Calculated properties

compound; symmetry; case; functional; remark; result; experiment
tetragonal CuSrBaO2Se; #139; -; vdW-DF3-opt1; -; cell volume per atom 18.7 Å3/atom; -
monoclinic Na3CoAsO7B; #11; -; r2SCAN+U; -; "mean Bader charge on sodium atoms 0.89 e; mean Bader charge on cobalt atoms 1.55 e; mean Bader charge on boron atoms 2.39 e; mean Bader charge on arsenic atoms 2.81 e; mean Bader charge on oxygen atoms -1.35 e"; -
monoclinic Ta2Ca4O9; #14; Ca on the Ta site, site 4e at 0.33 0.51 0.16, in the growth that favours it most; r2SCAN with HSE06 band edges; -; E_form (E_F at midgap) 1.92 eV; -
tetragonal InAgSrF6; #102; -; r²SCAN; -; "energy above hull (E_hull) 66 meV atom⁻¹; cohesive energy of the solid 4.25 eV atom⁻¹; crystal density 4.60 g/cm³"; -
monoclinic C7H4N2O2Se; #4; -; r2SCAN+rVV10; -; "number of electrons in occupied 2p states per C atom 2.7; occupied C 2p band center relative to the valence band maximum -4.60 eV; number of electrons in occupied 1s states per H atom 0.7; occupied H 1s band center relative to the valence band maximum -5.79 eV; number of electrons in occupied 2p states per O atom 4.4; occupied O 2p band center relative to the valence band maximum -3.57 eV"; -
tetragonal Al4Pd3CoSr2; #115; on the lattice of Sr2CoPd3Ga4; PBEsol; -; "average nearest-neighbor distance 2.650 Å; mean distance between the Al site and its first-shell neighbors 2.505 Å"; -
monoclinic In2KCsO2; #8; +3.6% shear strain between [001] and [010]; HSE06; -; lowest ω_opt(Γ) (< 0 if imaginary) 50.20 cm⁻¹; -
triclinic AuZnF5; #2; -; r²SCAN; -; "vibrational Helmholtz free energy at 50 K 49 meV atom⁻¹; vibrational Helmholtz free energy at 100 K 45 meV atom⁻¹; vibrational Helmholtz free energy at 200 K 30 meV atom⁻¹; vibrational Helmholtz free energy at 298 K 6 meV atom⁻¹; vibrational Helmholtz free energy at 600 K -108 meV atom⁻¹; vibrational Helmholtz free energy at 1000 K -317 meV atom⁻¹"; -
Pb3PO4F3; P1; -; PBEsol; -; cell volume per atom 18.5 Å3/atom; -
orthorhombic ZnSiN2; Pna21; interstitial H, in the growth that favours it most; r2SCAN with HSE06 band edges; -; E_form (E_F at midgap) 1.85 eV; -
Tl2HgSnS4; I-42m; -; r2SCAN+rVV10; -; cell volume per atom 25.5 Å3/atom; -
tetragonal ZrSc2Mg; #123; -; MACE-MPA-0 (machine-learned potential); -; lowest ω_opt(Γ) (< 0 if imaginary) 132.3 cm⁻¹; -
rhombohedral Ru4Ti3Si(10-11) surface; #166; -; r²SCAN; -; γ_surf 3.01 J m⁻²; -
orthorhombic FeSc6; #62; -; r²SCAN; -; "mean atoms-in-molecules (AIM) basin volume for Sc 19.6 Å^3; mean atoms-in-molecules (AIM) basin volume for Fe 38.2 Å^3"; -
triclinic C22H10Cl4N2; #2; -; r2SCAN+rVV10; -; cell volume per atom 12.0 Å3/atom; volume 12.57 Å³/atom (174 K, diffraction)
monoclinic SnSmF7; #14; -; r²SCAN; -; "root-mean-square displacement of Sm along one axis at 0 K 0.032 Å; root-mean-square displacement of Sn along one axis at 0 K 0.032 Å; root-mean-square displacement of F along one axis at 0 K 0.067 Å"; -
LaY3Pd4O10; Pm; -1.2% biaxial strain in the (001) plane; PBEsol; without LO-TO splitting; highest phonon wavenumber at q = 0 (without LO–TO splitting) 618 cm⁻¹; -
GaAlTe2; P-6m2; electrons; r2SCAN + spin-orbit coupling; The undoped crystal's own electrons and holes change the coefficient by 10 μV/K or more up to 10¹⁸ per cm³ at 900 K, and the second set's often at heavier doping and lower temperature too. Those values hang on the gap, and on giving electrons and holes the same relaxation time. r2SCAN usually makes a gap too narrow. HSE06 gives these bands a gap of 1.10 eV; "Seebeck coefficient α for a doping density of 1e+18/cm³ at 300 K -506 uV/K; Seebeck coefficient α for a doping density of 1e+19/cm³ at 300 K -308 uV/K; Seebeck coefficient α for a doping density of 1e+20/cm³ at 300 K -126 uV/K; Seebeck coefficient α for a doping density of 1e+21/cm³ at 300 K -30 uV/K"; -
ZrSiO4; I41/amd; La on Zr's site next to Y on Zr's site; PBE0; a lower state of La_Zr–Y_Zr(+1) may be missing; association energy ((La_Zr–Y_Zr)^+1 formed from La_Zr^+1 + Y_Zr^0, isolated defects minus complex) 0.26 eV; -
LaRh3; R-3m; -; r²SCAN; -; "relative change in cell parameter a (%) for a relative volume change of 1% 0.33; percentage change in lattice constant c for a volume change of 1% 0.35"; -
BaFe2I8; C2/m; -; r2SCAN+U+rVV10 shifted to the HSE06 gap; -; "RI (long-wavelength limit) 2.13; high-frequency relative permittivity 4.55; index of refraction at 589 nm 2.48; birefringence in the long-wavelength limit 0.102; double refraction for 589 nm light 0.218; lowest photon energy with direct absorption coefficient α_dir ≥ 1 μm⁻¹ 2.33 eV"; -
hexagonal ZnFrAs(11-20) surface; #187; 4.2 Å film; PBEsol; -; VBM depth below vacuum 3.05 eV; -
Mn3Co8Si5; Pm-3m; -; r²SCAN; -; "largest atom-resolved magnetic moment 3.19 μ_B; magnetization 1.15 T; unsigned degree of spin polarisation at E_F 100 %; energy change from FM to the most stable non-FM ordering 90 meV per magnetic atom"; -
cubic RhSbSe; #198; -; r²SCAN; -; "per-axis u_rms of Se at T = 0 K 3.6 pm; per-axis u_rms of Se at T = 300 K 6.5 pm; per-axis u_rms of Rh at T = 0 K 3.2 pm; per-axis u_rms of Rh at T = 300 K 5.9 pm; per-axis u_rms of Sb at T = 0 K 3.2 pm; per-axis u_rms of Sb at T = 300 K 6.3 pm"; -